Q: What does MACE-MPA-0 (machine-learned potential) give for TiNbC2 (space group P-3m1)?
A: The formation energy is -0.32 eV atom⁻¹.

Task: estimate the LDA result for cubic SrF2 (-2% biaxial strain in the (110) plane).
Answer: lowest ω_opt(Γ) (< 0 if imaginary) 239.2 1/cm

Q: What does HSE06 give for K2ZnI4 (space group P21/m)?
A: The computed smallest direct gap is 4.19 eV.

Task: estimate the PET-OMAD-S (machine-learned potential) result for OsO2 (space group P42/mnm) (+2% biaxial strain in the (001) plane).
Answer: lowest ω_opt(Γ) (< 0 if imaginary) 154.0 1/cm

Task: estimate the PBEsol, harmonic result for TiTaH4 (space group P4/mmm, #123) (element: H).
Answer: lowest zone-centre optic phonon wavenumber calculated with PBEsol (negative when imaginary) 180 1/cm, ω_max(Γ) (PBEsol, no NAC) 1396 1/cm, PBEsol frequency of the softest cell-doubling mode (negative values denote imaginary modes) 79 1/cm, PBEsol frequency of the most unstable phonon mode (negative, or 0 if no mode is unstable) 0 1/cm, highest phonon frequency calculated with PBEsol 1479 1/cm and centroid of the PBEsol phonon density of states 920 1/cm

When unstrained ZrW2 (Fd-3m) is measured, the band gap is 0 eV (a metal, no gap).
Q: What does rev-vdW-DF2 give for ZrW2 (space group Fd-3m, #227) (+0.5% biaxial strain in the (110) plane)?
A: The computed E_gap is 0.00 eV.

Q: What does r²SCAN+D3(BJ) give for CaAuSb (space group F-43m, #216)?
A: The mean density of states in a window of roughly ±0.2 eV centred on E_F is 0.028 states/eV per atom.

In experiments on BPO4 (I-4), the volume is 10.38 Å³/atom (diffraction).
Q: What does LDA give for cristobalite-like BPO4?
A: The volume per atom is 10.2 Å³ per atom.

Measurements on BaSnO3 (Pm-3m) find a smallest direct gap of 3.57 eV (cubic perovskite, single crystal, 300 K, STEM-EELS).
Task: estimate the PBE result for cubic BaSnO3 (space group Pm-3m, #221).
Answer: computed smallest direct gap 0.97 eV

Q: What does PBEsol give for InAl2N3 (space group I-4m2, #119) (-4.5% biaxial strain in the (001) plane) (remark: doubtful)?
A: The direction-averaged hole mass m_h (harmonic mean) is 0.946 mₑ.

In experiments on CdS (wurtzite, P63mc) at ambient pressure, the electron mass is 0.208 m_e.
Q: What does LDA give for wurtzite CdS (at 4.5 GPa)?
A: The electron effective mass is 0.12 mₑ.

Task: estimate the r2SCAN result for LaWO3 (space group R-3c, #167).
Answer: D_calc 9.46 g/cc, formation energy ΔE_cp relative to the most competing phases 367 meV per atom and cohesion energy 6.66 eV atom⁻¹

Task: estimate the r2SCAN result for RbAs (space group P21/c).
Answer: D_calc 3.86 g/cc, formation energy ΔE_cp relative to the most competing phases -16 meV per atom and cohesion energy 2.38 eV atom⁻¹

Q: What does r²SCAN+rVV10 give for Cs3Nb(O2)4 (space group I-42m, #121)?
A: The D_calc is 4.65 g/cc, the formation energy ΔE_cp relative to the most competing phases is 67 meV per atom and the cohesion energy is 4.26 eV atom⁻¹.

Task: estimate the r2SCAN result for LuHfF7 (space group P4_2mc, #105).
Answer: D_calc 5.89 g/cc, formation energy ΔE_cp relative to the most competing phases 50 meV per atom and cohesion energy 6.04 eV atom⁻¹

Task: estimate the r2SCAN result for the (210) facet of YPd2Bi (space group Fm-3m, #225).
Answer: γ_surf 1.02 J/m2